DFT results

formula, space group, case, measured, functional, remark, E_f [eV/atom]
titanium gallium nitride Ti2GaN, "R-3m, no. 166", -, -, DFT (LDA), -, -1.57
Cd3HgZn2Te6, P3m1, -, -, PET-OMat-S (machine-learned potential), -, -0.40
AuRh(SO4)2, C2/m, -, -, DFT-r2SCAN, -, -1.01
Zr2TiSe6, C2/m, -, -, r²SCAN+rVV10, -, -1.47
Mg4PoSe3, P-6m2, -, -, r²SCAN+rVV10, -, -1.22
A15 V3Ga, "Pm-3n, no. 223", -, -, optB88-vdW, -, -0.15
In5P2Bi3, "I-4m2, no. 119", -, -, DFT-PBEsol, -, 0.02
intermetallic Ti6AuGa5, "Immm, no. 71", -, -, DFT-r2SCAN, -, -0.52
Cu2In2TeS3, "C2, no. 5", -, -, r²SCAN+rVV10, -, -0.53
ZrHfN2, R-3m, -, -, DFT-r2SCAN, -, -1.92
YRh2, Fd-3m, -, formation enthalpy = -0.678 eV per atom (by direct-synthesis calorimetry), DFT-PBEsol, -, -0.73
Cd4SSe2Te, "R3m, no. 160", -, -, rSCAN, doubtful: it includes the strain energy of another functional's geometry, -0.56
eta-AuSn4, "Ccce, no. 68", -, AuSn4 (Aea2): formation enthalpy = -39.5 kJ/mol (solution calorimetry), DFT-PBEsol, -, -0.11
cesium thallium copper fluoride Cs2TlCuF6, "Fm-3m, no. 225", -, -, DFT-r2SCAN, -, -2.37
scandium silver germanide Sc2Ag3Ge3, "Amm2, no. 38", -, -, DFT-r2SCAN, -, -0.38
terbium nickel boride TbNiB4, "I4/mmm, no. 139", -, -, DFT-r2SCAN, -, -0.65
Cs2MgI2Br2, I4/mmm, -, -, DFT (LDA), doubtful: it includes the strain energy of another functional's geometry, -1.83
BiSnSbTe4, "R3m, no. 160", -, -, r²SCAN+rVV10, -, -0.22
Ga(NO2)(NO3)4, "I-4, no. 82", -, -, r²SCAN+rVV10, -, -0.46
lithium indium aluminum selenide Li2InAlSe4, "I-4, no. 82", -, -, DFT-HSE06, -, -1.13
Li2BaPH, Cmcm, -, -, DFT-PBEsol, -, -0.78
ZrCu3, C2/m, no spin, -, DFT-r2SCAN, -, -0.15
CuInSTe, "I212121, no. 24", -, -, PBEsol+D3, doubtful: it includes the strain energy of another functional's geometry, -0.30
intermetallic YZr2Al6, "P6/mmm, no. 191", -, -, DFT-r2SCAN, -, -0.49